Computed values

According to DFT (r2SCAN), AlTiGe in I4₁/amd has a volume per atom of 15.9 Å³/atom.
At the r2SCAN+rVV10 level, BaHSI in P63mc shows a volume per atom of 33.1 Å³/atom.
At the GFN1-xTB (tight binding) level, ordered InP₀.₇₅Sb₀.₂₅ in I-42m shows a volume per atom of 28.1 Å³/atom.
At the r2SCAN+U level, MnGeF₈ in C2/m shows a volume per atom of 11.9 Å³/atom.
According to DFT (r2SCAN), In₂MgLu in I4/mmm has a volume per atom of 23.4 Å³/atom.
According to r2SCAN+D4, scandium oxide chloride in P4/nmm has a volume per atom of 16.1 Å³/atom.
At the r2SCAN+rVV10 level, SnPdTl₂S₄ in I4/mcm shows a volume per atom of 24.5 Å³/atom.
According to DFT (r2SCAN), Mn2RuOs in Fm-3m has a volume per atom of 13.4 Å³/atom.
According to DFT (PBE), HfIr2 in P63/mmc has a volume per atom of 16.8 Å³/atom.
At the r2SCAN+rVV10 level, IrTcB₄ in P2₁/m shows a volume per atom of 9.2 Å³/atom.
At the r2SCAN+rVV10 level, Be₂KF₅ in C2 shows a volume per atom of 12.4 Å³/atom.
According to DFT (r2SCAN), La2ON in R-3m has a volume per atom of 17.8 Å³/atom.
At the DFT (PBEsol) level, Ta3Sb in Pm-3n shows a volume per atom of 18.0 Å³/atom. When Ta3Sb (Pm-3n) is measured, the volume is 18.24 Å³/atom (diffraction).
According to DFT (PBEsol), AlInPAs in P3m1 (+0.75% equibiaxial strain in (0001)) has a volume per atom of 24.3 Å³/atom.
At the DFT (PBEsol) level, Sn₈CoY₂ in P4/mmm shows a volume per atom of 24.7 Å³/atom.
At the EAM (force field) level, ordered W₀.₅Mo₀.₅ in P2₁/m shows a volume per atom of 15.8 Å³/atom.
At the r2SCAN+rVV10 level, PbIO₃F in Pca2₁ shows a volume per atom of 15.6 Å³/atom.
According to DFT (PBE), CsCl-type ruthenium monosilicide has a volume per atom of 12.7 Å³/atom.
According to DFT (r2SCAN), VNaCs₂F₆ in R-3m has a volume per atom of 17.2 Å³/atom.
According to DFT (r2SCAN), Hf2TaC3 in P-3m1 has a volume per atom of 12.0 Å³/atom.
At the DFT (PBE) level, SnNiCo₃Mn₃ in Pmm2 shows a volume per atom of 12.8 Å³/atom.
At the r2SCAN+rVV10 level, Be₂H₄NBr in C2 shows a volume per atom of 10.2 Å³/atom.
According to DFT (r2SCAN), BaHoCu2O5 in P4/mmm has a volume per atom of 12.3 Å³/atom.
At the DFT (PBEsol) level, rock-salt calcium monosulfide in Fm-3m shows a volume per atom of 22.3 Å³/atom. In experiments on it, the volume is 23.03 Å³/atom (diffraction).